At the r²SCAN+D3(BJ) level, Ti substituting for Y (9-fold site) in Y2I3 (C2/m) (1 in 12) shows a computed max. energy gap near EF of 0.670 eV and a computed HOMO-LUMO gap of 0.670 eV. At the r²SCAN+rVV10 level, selenium at the tellurium position (Se_{Te}) (3-fold site) in SnSb2Te4 (R-3m) (1 of 16 replaced) shows a computed max. energy gap near EF of 0.413 eV and a computed HOMO-LUMO gap of 0.413 eV. At the HSE03 level, Ca substituting for Mg (site 4 of 4) in Mg7ZnO8 (P4/mmm) (1 in 28) shows a computed max. energy gap near EF of 4.580 eV and a computed HOMO-LUMO gap of 4.580 eV. According to HSE06, a neutral missing zinc atom (V_{Zn}) in ZnTiO3 (zinc metatitanate) (P-1) (30-site supercell) has a computed max. energy gap near EF of 2.353 eV, a computed HOMO-LUMO gap of 2.259 eV, a total spin moment per cell of 2 μ_B and a maximum local spin moment of 0.806 μ_B. Measurements on undoped ZnTiO3 (R-3) find a band gap of 3.06 eV. According to PBE0, a neutral copper interstitial defect (Cu_{i}) in Rb3AlF6 (I4/m) (30-site supercell) (remark: doubtful: the run may have ended in a false, metastable or unconverged electronic or spin state) has a computed max. energy gap near EF of 2.637 eV, a computed HOMO-LUMO gap of 0.000 eV, a total spin moment per cell of 0.500 μ_B and a maximum local spin moment of 0.140 μ_B. According to HSE06, As substituting for S in Be2SSe (P-4m2) (12.5% As) has a computed max. energy gap near EF of 2.644 eV and a computed HOMO-LUMO gap of 0.000 eV. According to DD-RSH-CAM, Ir substituting for Ca in scheelite-type CaMoO4 (I41/a) (1 in 8) has a computed max. energy gap near EF of 4.435 eV, a computed HOMO-LUMO gap of 4.435 eV, a total spin moment per cell of 3 μ_B and a maximum local spin moment of 2.405 μ_B. Experiment gives undoped CaMoO4 (I41/a) a band gap of 3.87 eV (powder, optical band gap). At the HISS level, ordered InP0.75As0.25 (Pm) shows a computed max. energy gap near EF of 1.456 eV and a computed HOMO-LUMO gap of 1.456 eV. According to HSE06, Pb3SnSe2Te2 (P4mm) has a computed max. energy gap near EF of 0.292 eV and a computed HOMO-LUMO gap of 0.292 eV. At the B3LYP level, a neutral missing selenium atom (V_{Se}) (site 1 of 2) in Ga2SSe2 (Cc) (30-site supercell) shows a computed max. energy gap near EF of 2.601 eV and a computed HOMO-LUMO gap of 2.601 eV. According to r²SCAN+D4, a neutral N vacancy (site 4 of 4) in InAl2N3 (R3) (24-atom cell) (remark: doubtful: the moment doesn't fit the electron count, so bands are partly filled on this k-mesh) has a computed max. energy gap near EF of 2.243 eV and a computed HOMO-LUMO gap of 0.000 eV. According to HISS+SOC, Li2LaYTe4 (P2/m) has a computed max. energy gap near EF of 1.573 eV and a computed HOMO-LUMO gap of 1.573 eV.